Compound; Symmetry; Case; Functional; Remark; Result; experiment
anatase hafnium dioxide; -; T = 600 K; r2SCAN; -; "phononic part of the thermal conductivity 7.4 W/m-K; isotopically pure lattice thermal conductivity 7.4 W/m-K; κ_ph with boundary scattering for 100 nm grains 5.9 W/m-K; lattice thermal diffusivity 2.7 mm²/s; volumetric heat capacity at constant volume 2.73 MJ/(m³ K); heat-capacity-weighted anharmonic linewidth (% of frequency) 3.5"; -
monoclinic RbNaYF5; #15; -; r2SCAN; -; "Na NQCC (absolute value) 1.86 MHz; frequency of the uppermost Na NQR line 0.981 MHz; main component V_zz of the EFG tensor at Y 5.52 ×10²¹ V/m²; electric field gradient asymmetry η at the yttrium nucleus 0.46"; -
La5Cu2Zn; I4/mcm; -; r2SCAN; -; "main component V_zz of the EFG tensor at Cu -3.73 ×10²¹ V/m²; electric field gradient asymmetry η at the copper nucleus 0.36; Cu NQCC (absolute value) 19.9 MHz; frequency of the uppermost Cu NQR line 10.1 MHz; main component V_zz of the EFG tensor at Zn 2.76 ×10²¹ V/m²; electric field gradient asymmetry η at the zinc nucleus 0.00"; -
cubic SrCaSi; #216; (110)-oriented surface, film 12.9 angstroms in thickness; HSE06; -; "mean distance to the closest neighbouring atom 3.125 Å; distance between the top and bottom atomic planes of the slab 10.71 Å; minimum interatomic distance 3.011 Å"; -
monoclinic Y6GaTe5; #12; -; r²SCAN+rVV10; -; "main component V_zz of the EFG tensor at Ga -0.34 ×10²¹ V/m²; electric field gradient asymmetry η at the gallium nucleus 0.60; Ga NQCC (absolute value) 1.42 MHz; frequency of the uppermost Ga NQR line 0.753 MHz"; -
monoclinic SrCu(TeO3)2; #15; -; r2SCAN; -; "stiffness matrix element C44 41.6 GPa; stiffness matrix element C55 26.8 GPa; stiffness matrix element C66 14.6 GPa; stiffness matrix element C15 7.9 GPa; stiffness matrix element C25 4.8 GPa; stiffness matrix element C35 10.3 GPa"; -
Ibam SiS2(110) on I4/mmm Ba2ZrO4(110); -; -; r²SCAN+rVV10 with HSE06 band edges; -; "VBM of SiS2 relative to Ba2ZrO4 -0.93 eV; CBM of SiS2 relative to Ba2ZrO4 -1.66 eV"; -
BaMg2Bi2(0001) deposited on SrCl2(111); -; -; r²SCAN+rVV10 with HSE06 band edges; -; "VBM of BaMg2Bi2 relative to SrCl2 4.66 eV; CBM of BaMg2Bi2 relative to SrCl2 -1.42 eV"; -
C18H12Br2O2; P21; -; r²SCAN+rVV10; -; "m_h* (3° from a) 3.5 m₀; hole effective mass along [010] 12 m₀; effective mass of holes at 3° to the ab-plane normal 17 m₀"; -
cubic LiScAuAl; #216; -; PBEsol; -; "c44 90.32 GPa; Poisson's ratio from the Hill-averaged bulk and shear moduli 0.240; polycrystalline P-wave velocity 5.080 km/s; v_t (polycrystal) 2.972 km/s; θ_D from the mean sound velocity 388.3 K"; -
cubic K4PbNp3O12; #229; -; r2SCAN; -; "Pugh's ratio B/G 2.26; longitudinal sound velocity 5.04 km/s; S-wave velocity V_S 2.66 km/s; Debye velocity 2.97 km/s; Debye temperature 350 K; κ_L,min 0.90 W/m-K"; -
triclinic Cu3Nb2O8; #2; -; HSE06; without scattering by spins; "lattice thermal conductivity κ_a at 300 K (Boltzmann transport, HSE06 hybrid functional) 7.97 W/m-K; κ_ph,b (300 K, HSE06 BTE) 7.66 W/m-K; HSE06 lattice thermal conductivity κ_lat in the c direction at 300 K from the phonon Boltzmann equation 4.83 W/m-K; average lattice thermal conductivity without isotope scattering at 300 K from the Boltzmann transport equation using HSE06 6.62 W/m-K; HSE06 BTE lattice thermal conductivity κ_L in the best-conducting direction at 300 K 8.96 W/m-K"; thermal conductivity = 6.1 W/(m K) (polycrystal, 95% dense, 295 K, xenon flash)
monoclinic La2ScAlO6; #14; Zr(La); HSE06; -; "trap level E_t − E_v (1+/0) 4.98 eV; trap depth E_c − E_t (1+/0) 0.93 eV; trap level E_t − E_v (0/1-) 5.23 eV; trap depth E_c − E_t (0/1-) 0.67 eV; trap level E_t − E_v (1-/2-) 5.84 eV; trap depth E_c − E_t (1-/2-) 0.07 eV"; -
orthorhombic LiSrAs; #62; -; r2SCAN; -; cell volume per atom 23.2 Å^3/atom; volume = 23.13 Å³/atom (295 K, diffraction)
tetragonal CuMg2F6; #136; -; r²SCAN shifted to the HSE06 gap; -; "E_onset (direct absorption, α = 1/μm) 6.29 eV; calculated E_onset − E_g 1.78 eV; E_onset (direct absorption, α = 10/μm) 6.35 eV; optical absorption coefficient for vertical transitions at a wavelength of 589 nm 0.00 per μm; theoretical maximum power conversion efficiency of a 0.5 μm thick solar cell from direct absorption 0.0 %"; -
hexagonal Y10RuAl3; #194; -; r2SCAN; -; (ρλ)_max (worst transport axis) 53.0 ×10⁻¹⁶ Ω m²; -
T2-MgAl2C2; #164; -; r²SCAN+rVV10; -; cell volume per atom 11.3 Å^3/atom; volume = 11.49 Å³/atom (298 K, diffraction)
Ni2RhTe6; P-31m; -; r²SCAN+rVV10; -; (ρλ)_max (worst transport axis) 26.1 ×10⁻¹⁶ Ω m²; -
C5H8S2; P21/c; -; r²SCAN+rVV10; -; "m_e* at 11° from [10−1] 2.4 m₀; electron mass parallel to the b-axis 2.7 m₀; m_e* at 10° from [101] 6.5 m₀"; -
monoclinic BaAu2As2; #12; -; r2SCAN; -; "minimum As–As interatomic distance 2.61 Å; distance between the nearest gold and arsenic atoms 2.70 Å; distance between the nearest barium and gold atoms 3.39 Å"; -
orthorhombic In3B2PAs4; #44; -; HSE06; doubtful; calculated E_gap 0.40 eV; -
orthorhombic La3Ni2Sn7; #65; -; r2SCAN; -; "unscreened Drude plasma energy 2.83 eV; minimum unscreened plasma energy over polarizations 1.85 eV; lowest-energy plasmon 13.30 eV; solar absorptance α_s (opaque) 40 %; VLT (10 nm film) 22 %; bandwidth of hyperbolic dispersion 0.00 eV"; -
Ti(0001)/ML PtS2 junction; -; -; r²SCAN+rVV10; the sheet didn't stay whole; "unrelaxed work of separation W_sep 5.96 J/m^2; interlayer spacing at the contact 1.78 Å; work function Φ of the contact 4.62 eV; shift of the vacuum level caused by the 2D overlayer 1.15 eV"; -
MgGaAlSe2Te2; C2; -; HISS; -; calculated E_gap 2.74 eV; -
monoclinic NaLaScSbO6; #4; -; HSE06; -; calculated E_gap 5.92 eV; -
monoclinic Ba4AlNbO8; #14; -; r2SCAN; -; "n(Ba 5p) per atom summed over filled states 5.9; occupied Ba 5p band center relative to the valence band maximum -10.60 eV; n(Al 3p) per atom summed over filled states 0.8; occupied Al 3p band center relative to the valence band maximum -2.25 eV; n(Nb 4d) per atom summed over filled states 2.6; occupied Nb 4d band center relative to the valence band maximum -3.30 eV"; -
trigonal lithium hexathiohypodiphosphate (Li4P2S6); #164; -; r2SCAN; -; "stiffness matrix element C11 94.6 GPa; stiffness matrix element C12 25.1 GPa; stiffness matrix element C13 12.5 GPa; stiffness matrix element C33 61.5 GPa; stiffness matrix element C44 19.7 GPa; stiffness matrix element C14 0.5 GPa"; -
Ba3BiIr2O9; C2/c; -; r2SCAN; -; stiffness matrix element C46 5.9 GPa; -
Ag2Al2Te3Se; C2; -; r²SCAN + SOC; -; intrinsic conductivity normalised by the relaxation time τ at 900 K 0.00029 ×10¹⁸ per Ω m s; -
orthorhombic Ca4NSbTe; #63; -; PBEsol; -; minimum optical phonon frequency ω_min at the Γ point (imaginary modes negative) 76.20 cm^-1; -
amorphous Al8Cu46Zr46 alloy; -; -; r2SCAN; a learned potential made the glass; KG electrical resistivity at 300 K 172 μΩ-cm; -
trigonal KMnTc2O8; #164; -; r2SCAN; -; "Mn NQCC (absolute value) 2.68 MHz; frequency of the uppermost Mn NQR line 0.805 MHz; main component V_zz of the EFG tensor at Tc 3.46 ×10²¹ V/m²; electric field gradient asymmetry η at the technetium nucleus 0.00; Tc NQCC (absolute value) 10.8 MHz; frequency of the uppermost Tc NQR line 1.80 MHz"; -